Computed values

Ba3Au4Ga4 (Immm)
functional: r²SCAN
intensity reflection coefficient at 450 nm: 57 %
intensity reflection coefficient at 550 nm: 59 %
intensity reflection coefficient at 633 nm: 62 %
intensity reflection coefficient at 650 nm: 62 %

monoclinic Ba2 Mg2 P3 (C2/m)
functional: HSE06 + spin-orbit coupling
undoped conductivity σ divided by scattering time τ at 600 K: 0.00094 ×10¹⁸ per Ω m s
undoped conductivity σ divided by scattering time τ at 900 K: 0.030 ×10¹⁸ per Ω m s

LaGaₓLu₁₋ₓO₃ (x = 0.75)/SrZrₓTi₁₋ₓO₃ (x = 0.5), coherently strained to (001)-oriented SrTiO₃
functional: a dielectric-dependent hybrid + spin-orbit coupling
remark: this method failed a lab check: barrier for electrons
conduction band step from LaGa₀.₇₅Lu₀.₂₅O₃ to SrZr₀.₅Ti₀.₅O₃: -1.933 eV

MgB₉N (10-11)/SiO₂ (110) [I-42d] junction
functional: r2SCAN+rVV10 with HSE06 band edges
valence band step from SiO₂ to MgB₉N: 3.82 eV
conduction band step from SiO₂ to MgB₉N: -1.66 eV

rhombohedral Ag1 Al1 S2 (R3m)
functional: HSE06
calculated band gap: 2.70 eV
experiment: Ag1 Al1 S2 (I-42d): band gap 3.13 eV (single crystal, room-temperature gap)

pyrochlore Lu₂V₂O₇
functional: PBEsol
DOS within ~0.4 eV of EF: 0.479 states/eV per atom
spin polarization near the Fermi level: 97.79 %
highest spin magnetic moment among all atomic sites: 0.865 Bohr magnetons
experiment: ordered moment 0.97 μB (powder, for V, 5 K, SQUID saturation moment per V)

NbVCo2Si2 (Pm)
functional: r²SCAN
ΔE(VB1–VB2): 0.00 eV

Na2ScAgF6 (R3), neutral F interstitial, 30-atom cell
functional: DD-RSH-CAM
calculated largest spacing between adjacent energy levels near the Fermi level: 4.199 eV
calculated E_LUMO − E_HOMO: 2.502 eV
net magnetic moment of the simulation cell (spin only): 1 Bohr magnetons
highest spin magnetic moment among all atomic sites: 0.798 Bohr magnetons

orthorhombic Cl1 Sc1 Se1 (Pmmn)
functional: r2SCAN+D3(BJ)
atomic volume: 24.6 A^3/atom

tetragonal Ga1 In5 S8 (I-4), at 8 GPa
functional: PET-OMAD-S (machine-learned potential)
remark: doubtful: it relaxed to a cell whose proportions differ from the given one's by over 8%; without LO-TO splitting
highest optical phonon frequency at Γ: 307 1/cm

Pd8Au2P (Immm)
functional: r²SCAN
first-neighbor distance r(Pd–P): 2.23 Å
NN Pd–Pd separation: 2.77 Å
first-neighbor distance r(Pd–Au): 2.78 Å

trigonal Al1 Li1 Se2 (P-3m1)
functional: PET-OMAD-S (machine-learned potential)
elastic stiffness c44: 23.51 GPa
ν (Hill average): 0.251
speed of sound (longitudinal, polycrystalline): 4.752 km s⁻¹
shear sound speed (polycrystalline): 2.740 km s⁻¹
Debye temperature derived from elastic moduli: 343.6 K

tetragonal Ba1 Li2 Te2 (I4/mmm)
functional: r²SCAN
magnetic moment: 0.00 μ_B/atom

tetragonal Pd4 Se1 (P-42₁c), +2.4% uniaxial strain along [001]
functional: OFR2
DOS within ~0.2 eV of EF: 0.473 states/eV per atom
strain-induced change in total energy: 1.659 meV per atom
σ (uniaxial, tension positive): 1.525 GPa

tetragonal Cu1 In8 Sr2 (P4/mmm)
functional: r²SCAN
intraband plasma frequency: 5.53 eV
Fermi velocity vF (rms): 8.16 ×10⁵ m/s
resistivity–mean free path product (ρλ): 14.0 ×10⁻¹⁶ Ω m²
minimum plasma frequency: 4.52 eV
maximum plasma energy ħω_p: 5.97 eV
ρλ product along the best axis: 12.4 ×10⁻¹⁶ Ω m²

orthorhombic Ni₂Si
functional: r2SCAN+D3
bulk elastic modulus: 226 GPa
experiment: bulk modulus 147 GPa (Pbnm, third-order Birch-Murnaghan fit to 75 GPa, X-ray diffraction)

LiCuF6 (C2/c)
functional: HSE06
calculated min. direct gap: 2.37 eV
calculated E_gap with SO coupling: 2.26 eV

tetragonal Bi1 F5 (I4/m), Fᵢ center
functional: r2SCAN+rVV10 with HSE06 band edges
zero-phonon line for electron capture in charge state 0: 1.76 eV
reorganization energy for electron capture by the q = 0 defect: 1.55 eV
mean phonon energy Eph for capture of an electron by the 0 charge state: 47 meV
lower limit on the Huang–Rhys factor for electron capture by a center of charge 0: 33.1
classical barrier for electron capture by multiphonon emission at a center of charge 0: 0.01 eV

half-Heusler HoNiBi
functional: r²SCAN
high-frequency dielectric constant: 19.9
ε_ion: 2.86
real part of the refractive index: 4.46
double refraction: 0.000
normal-incidence reflectance below the band gap: 0.401
electronic polarizability αe: 13.5 Å³ per formula unit

orthorhombic Ca1 Ga2 (Imma)
functional: r²SCAN
intraband plasma frequency: 3.27 eV
Fermi velocity vF (rms): 5.81 ×10⁵ m/s
resistivity–mean free path product (ρλ): 28.9 ×10⁻¹⁶ Ω m²
minimum plasma frequency: 2.71 eV
maximum plasma energy ħω_p: 3.69 eV
ρλ product along the best axis: 23.8 ×10⁻¹⁶ Ω m²

Ca3MgAsSe2Cl (Immm)
functional: PBEsol
atomic volume: 24.0 A^3/atom

Zr2Zn2Ga (Cmmm)
functional: r²SCAN
intensity reflection coefficient at 450 nm: 49 %
intensity reflection coefficient at 550 nm: 48 %
intensity reflection coefficient at 633 nm: 51 %
intensity reflection coefficient at 650 nm: 51 %

double perovskite Ca₂MgTeO₆, conduction-band electrons
functional: HSE06 + spin-orbit coupling
S (300 K, doping 1e+18 cm⁻³): -412 μV K⁻¹
S (300 K, doping 1e+19 cm⁻³): -221 μV K⁻¹
S (300 K, doping 1e+20 cm⁻³): -73 μV K⁻¹

trigonal Ba3 Nb2 O9 Yb1 (P-3m1)
functional: r²SCAN
magnetic moment: 0.00 μ_B/atom